At the DFT-PBEsol level, Ba2CoO3 (Immm, no. 71) shows a net magnetization of 0.25 Bohr magnetons per atom.
At the DFT-r2SCAN level, LaNiGe3 (Cmmm, no. 65) shows a net magnetization of 0.00 Bohr magnetons per atom.
According to OFR2, NaCrSe2 (R-3m, no. 166) has a net magnetization of 0.75 Bohr magnetons per atom. In the lab, it shows a saturation moment per atom of 0.75 μB (single crystal, in a saturating field, 2 K, SQUID magnetometry).
According to DFT-r2SCAN, chalcopyrite CuAlS2 (I-42d) has a net magnetization of 0.00 Bohr magnetons per atom.
According to DFT-r2SCAN, Hf2TiGa2 (P4/mbm, no. 127) has a net magnetization of 0.00 Bohr magnetons per atom.
At the PBE+D3 level, L12 FeNi3 (Pm-3m) shows a net magnetization of 1.20 Bohr magnetons per atom. As measured, it has a saturation moment per atom of 1.183 μB (magnetic induction).
At the DFT-PBEsol level, Ti3Pt2Au (P4/mmm) (on the lattice of Sc3Pt2Au) shows a net magnetization of 0.14 Bohr magnetons per atom.
At the DFT-r2SCAN level, Mg3Ta3Au4 (P4/mmm) shows a net magnetization of 0.00 Bohr magnetons per atom.
At the DFT-r2SCAN level, V2Se3 (P21/m, no. 11) shows a net magnetization of 0.00 Bohr magnetons per atom.
According to r²SCAN+rVV10, ternary skutterudite Ge3Ir2S3 (R-3, no. 148) has a net magnetization of 0.00 Bohr magnetons per atom.
At the DFT-r2SCAN level, MgNiIrAl (F-43m, no. 216) shows a net magnetization of 0.00 Bohr magnetons per atom.
At the DFT-r2SCAN level, Ba3RhAs3 (Cmce) shows a net magnetization of 0.00 Bohr magnetons per atom.
At the DFT-r2SCAN level, Zr2Fe3Ge (P63/mmc, no. 194) shows a net magnetization of 0.76 Bohr magnetons per atom.
At the DFT-r2SCAN level, Y5N (R-3m, no. 166) shows a net magnetization of 0.10 Bohr magnetons per atom.
According to DFT-HSE06, Ba2TiFeO6 (Fm-3m, no. 225) has a net magnetization of 0.40 Bohr magnetons per atom.
At the DFT-PBEsol level, CoPtNi (P3m1, no. 156) (-1.5% biaxial strain in the (11-20) plane) shows a net magnetization of 0.91 Bohr magnetons per atom.
At the DFT-r2SCAN level, Nb2CrFe (P4/mmm) shows a net magnetization of 0.33 Bohr magnetons per atom.
According to r²SCAN+U, Li3Mn2CrO6 (C2/m, no. 12) has a net magnetization of 0.00 Bohr magnetons per atom.
According to r²SCAN+U, Na3V3O8 (C2/m) has a net magnetization of 0.00 Bohr magnetons per atom.
According to DFT-r2SCAN, K2NdAs5O15 (Cc, no. 9) (remark: 4f moments left out) has a net magnetization of 0.00 Bohr magnetons per atom.
According to r²SCAN+rVV10, Li2PbSnTe3 (R-3m) has a net magnetization of 0.00 Bohr magnetons per atom.
At the DFT-r2SCAN level, Mg3MnTa3N8 (R-3m, no. 166) shows a net magnetization of 0.00 Bohr magnetons per atom.
According to DFT-r2SCAN, Cu7Be (Fm-3m, no. 225) has a net magnetization of 0.00 Bohr magnetons per atom.
At the r²SCAN+U+rVV10 level, RbMnBr2Cl (R-3m, no. 166) shows a net magnetization of 0.00 Bohr magnetons per atom.